DFT results

AK13 run on Cd2Be4SOTe4 (C2, #5) (remark: doubtful) finished: hole effective mass (harmonic mean over directions) = 0.495 m₀
r2SCAN+rVV10 run on bcc bismuth finished: volume per atom = 30.6 Å³ per atom [measured: Bi (R-3m): volume 35.38 Å³/atom (diffraction)]